We ran HSE06 on cubic Cr6AlP (Pm-3) and found that its formation energy is 0.56 eV per atom.
We ran revPBE+D3 on orthorhombic zinc selenite (Pbca) and found that its formation energy is -1.00 eV per atom. As measured, ZnSeO3 (β) has a formation enthalpy of -652.7 kJ/mol (single crystal, 298.15 K, solution calorimetry).
When orthorhombic Sr2CdO3 (Cmcm) is calculated with HSE06, the formation energy is -2.15 eV per atom.
When orthorhombic Zr2AgGa (Pmm2) is calculated with TM (remark: doubtful: it includes the strain energy of another functional's geometry), the formation energy is -0.32 eV per atom.
We ran vdW-DF-C09 on xenotime-type lutetium(III) phosphate (remark: doubtful: it includes the strain energy of another functional's geometry) and found that its formation energy is -3.08 eV per atom. When it is measured, the formation enthalpy is -1956 kJ/mol (powder, 298.15 K, oxide-melt solution calorimetry).
We ran r²SCAN+rVV10 on rhombohedral K3Y3NpSe8 (R-3m) and found that its formation energy is -1.96 eV per atom.
When tetragonal Fe4Zn (I4/m) is calculated with r²SCAN, the formation energy is 0.02 eV per atom.
When cubic Li6HO(PO4) (F-43m) is calculated with r²SCAN, the formation energy is -2.05 eV per atom.
We ran r²SCAN on triclinic NaMnTiS3 (P-1) and found that its formation energy is -1.35 eV per atom.
We ran r²SCAN on hexagonal Hf6AuSn2 (P-62m) and found that its formation energy is -0.39 eV per atom.
We ran r²SCAN on tetragonal Mg5AuGa4 (P4/mmm) and found that its formation energy is -0.22 eV per atom.
We ran r²SCAN on Mg2NbN3 (C2/c) and found that its formation energy is -1.24 eV per atom.
When hexagonal Hf3CoAl3Si2 (P-62m) is calculated with r²SCAN, the formation energy is -0.63 eV per atom.
We ran r²SCAN on monoclinic Na2Ni2B12O21 (C2/c) and found that its formation energy is -2.43 eV per atom.
We ran r²SCAN on Na4PuO4 (C2/m) and found that its formation energy is -2.18 eV per atom.
When olivine-type Mg2SiS4 is calculated with r²SCAN, the formation energy is -1.33 eV per atom.
When hexagonal Sc3Sn (P63/mmc) is calculated with LDA (remark: doubtful: it includes the strain energy of another functional's geometry), the formation energy is -0.49 eV per atom.
When cubic caesium lead chloride is calculated with PBE0, the formation energy is -1.63 eV per atom.
When tetragonal Mg3Y2Hf (P4/mmm) is calculated with rSCAN (remark: doubtful: it includes the strain energy of another functional's geometry), the formation energy is 0.01 eV per atom.
When orthorhombic TaFe2B (Cmcm) is calculated with PBEsol, the formation energy is -0.51 eV per atom.
We ran r²SCAN on cubic Nb3Fe2CoC (Fd-3m) and found that its formation energy is -0.27 eV per atom.
We ran r²SCAN on Fr2MgFe(CN)6 (Fm-3m) and found that its formation energy is -0.40 eV per atom.
We ran r²SCAN on cubic V4W3Al (Im-3m) and found that its formation energy is -0.16 eV per atom.
We ran r²SCAN on monoclinic LaCuZn11 (C2/m) and found that its formation energy is -0.22 eV per atom.
We ran vdW-DF-cx on triclinic SnPbAuI7 (P1) (remark: doubtful: it includes the strain energy of another functional's geometry) and found that its formation energy is -0.66 eV per atom.
We ran r²SCAN+U on MnTi2O5 (Cmcm) and found that its formation energy is -3.00 eV per atom.
We ran LAK on Ti3PbB (Pm-3m) and found that its formation energy is -0.27 eV per atom.
When Na3NbSe4 (I-43m) is calculated with HSE06, the formation energy is -1.08 eV per atom.
When tetragonal Pd7Cu (I4/mmm) is calculated with SevenNet-l3i5 (machine-learned potential), the formation energy is -0.04 eV per atom.
When calcite-type magnesium carbonate is calculated with vdW-DF-cx, the formation energy is -2.14 eV per atom. When MgCO3 (R-3c) is measured, the formation enthalpy is -1105 kJ/mol, or -2.291 eV/atom (298 K).
When orthorhombic Na2BeH4 (Pnma) is calculated with r²SCAN, the formation energy is -0.31 eV per atom.
When tetragonal ordered Mg0.6Hg0.4S0.8Se0.2 (I-4m2) is calculated with HSE06, the formation energy is -1.02 eV per atom.